We ran PBEsol on Mo<sub>2</sub>W<sub>3</sub>Ta<sub>2</sub> in R-3m (remark: without LO-TO splitting) and found that its ω<sub>max</sub>(Γ) is 247 cm-1. When hexagonal SnFe<sub>3</sub> is calculated with PBEsol (remark: without LO-TO splitting), the ω<sub>max</sub>(Γ) is 272 cm-1. We ran PET-MAD-S 1.6 (machine-learned potential) on Y<sub>6</sub>C<sub>3</sub>Se<sub>2</sub>S in C2/m (remark: without LO-TO splitting) and found that its ω<sub>max</sub>(Γ) is 464 cm-1. We ran r2SCAN+U on WCrSr<sub>2</sub>O<sub>6</sub> in I4/mmm (remark: has imaginary modes; without LO-TO splitting) and found that its ω<sub>max</sub>(Γ) is 871 cm-1. When InCuSeS in R3m is calculated with r2SCAN (remark: without LO-TO splitting), the ω<sub>max</sub>(Γ) is 264 cm-1. When stannite-type ZnCu<sub>2</sub>GeSe<sub>4</sub> is calculated with r2SCAN (remark: without LO-TO splitting), the ω<sub>max</sub>(Γ) is 264 cm-1. When ordered BaS<sub>0.25</sub>Se<sub>0.75</sub> in P4/mmm is calculated with LDA (remark: without LO-TO splitting), the ω<sub>max</sub>(Γ) is 197 cm-1. When AlSb in P6<sub>3</sub>/mmc (-2% biaxial strain in the (0001) plane) is calculated with MACE-MPA-0 (machine-learned potential) (remark: without LO-TO splitting), the ω<sub>max</sub>(Γ) is 223 cm-1. Experimentally, unstrained AlSb (F-43m) has a highest zone-centre phonon of 319 cm⁻¹ (infrared reststrahlen reflectivity). We ran rVV10 on SiBr<sub>4</sub> in I-42m (at 4 GPa) (remark: without LO-TO splitting) and found that its ω<sub>max</sub>(Γ) is 456 cm-1. We ran vdW-DF2 on kesterite SnZnCu<sub>2</sub>Se<sub>4</sub> in I-4 (remark: without LO-TO splitting) and found that its ω<sub>max</sub>(Γ) is 188 cm-1. In experiments on SnZnCu2Se4 (I-4), the highest zone-centre phonon is 236 cm⁻¹ (powder, Raman). We ran PET-MAD-S 1.6+D3(BJ) (machine-learned potential) on C4F12O5Sb2 in C2/c (remark: without LO-TO splitting) and found that its ω<sub>max</sub>(Γ) is 1617 cm-1. We ran r2SCAN on GaIrSe3 in Pnma (remark: without LO-TO splitting) and found that its ω<sub>max</sub>(Γ) is 289 cm-1. When RbKAuAs in Ama2 is calculated with PET-MAD-S 1.6 (machine-learned potential) (remark: without LO-TO splitting), the ω<sub>max</sub>(Γ) is 203 cm-1. We ran BEEF-vdW on Ti<sub>2</sub>S<sub>2</sub>SeTe in P3m1 (remark: without LO-TO splitting) and found that its ω<sub>max</sub>(Γ) is 349 cm-1. We ran PBEsol on Pb<sub>4</sub>MgS<sub>3</sub>Se<sub>2</sub> in I4/mmm (remark: without LO-TO splitting) and found that its ω<sub>max</sub>(Γ) is 316 cm-1. When Co<sub>3</sub>NbTi<sub>2</sub> in Imma is calculated with PET-OMat-S (machine-learned potential) (remark: without LO-TO splitting), the ω<sub>max</sub>(Γ) is 302 cm-1. When In4NP2As in P3m1 is calculated with GFN1-xTB (tight binding) (remark: without LO-TO splitting), the ω<sub>max</sub>(Γ) is 409 cm-1. When ZnTa<sub>2</sub>C in R3m is calculated with r2SCAN (remark: without LO-TO splitting), the ω<sub>max</sub>(Γ) is 684 cm-1. When InZnTi<sub>4</sub>O<sub>2</sub> in P-6m2 is calculated with HSE06 (remark: without LO-TO splitting), the ω<sub>max</sub>(Γ) is 475 cm-1. We ran HSE06 on Heusler ScCu2In in Fm-3m (-1% biaxial strain in the (001) plane) (remark: without LO-TO splitting) and found that its ω<sub>max</sub>(Γ) is 238 cm-1. We ran r2SCAN+rVV10 on black As (remark: without LO-TO splitting) and found that its ω<sub>max</sub>(Γ) is 269 cm-1. In the lab, As (Cmce) shows a highest zone-centre phonon of 258 cm⁻¹ (orthorhombic, black phosphorus type, Raman spectroscopy). We ran r2SCAN on Al<sub>2</sub>Sr<sub>3</sub>O<sub>6</sub> in I4/mmm (-0.8% biaxial strain in the (001) plane) (remark: without LO-TO splitting) and found that its ω<sub>max</sub>(Γ) is 734 cm-1. When CuV in Pm-3m (on the lattice of VRu) is calculated with HSE06 (remark: without LO-TO splitting), the ω<sub>max</sub>(Γ) is 202 cm-1. When FePt2Ag in P4/mmm is calculated with PET-OMat-S (machine-learned potential) (remark: without LO-TO splitting), the ω<sub>max</sub>(Γ) is 243 cm-1. We ran rVV10 on MnLaSi in P4/nmm (remark: without LO-TO splitting) and found that its ω<sub>max</sub>(Γ) is 341 cm-1. When SnGa<sub>2</sub>ZnN<sub>4</sub> in Pm is calculated with SOGGA11 (remark: without LO-TO splitting), the ω<sub>max</sub>(Γ) is 691 cm-1. We ran r2SCAN on CuInZrSe3 in Cmcm (remark: without LO-TO splitting) and found that its ω<sub>max</sub>(Γ) is 227 cm-1. When NbSi2C3 in P3m1 is calculated with SevenNet-0 (machine-learned potential) (remark: without LO-TO splitting), the ω<sub>max</sub>(Γ) is 835 cm-1. We ran MACE-MPA-0 (machine-learned potential) on Cu<sub>3</sub>Se<sub>2</sub> in R32 (remark: without LO-TO splitting) and found that its ω<sub>max</sub>(Γ) is 185 cm-1. We ran r2SCAN on MgZn3O4 in Cm (remark: without LO-TO splitting) and found that its ω<sub>max</sub>(Γ) is 553 cm-1. When GeSe<sub>2</sub> in P3<sub>1</sub>21 is calculated with PET-MAD-S 1.6 (machine-learned potential) (remark: without LO-TO splitting), the ω<sub>max</sub>(Γ) is 283 cm-1. We ran r2SCAN on VPbO2 in R-3m (-1% uniaxial strain along [11-20]) (remark: doubtful: the cells may be in different spin or electronic states, so their differences needn't come from the stated change; without LO-TO splitting) and found that its ω<sub>max</sub>(Γ) is 522 cm-1.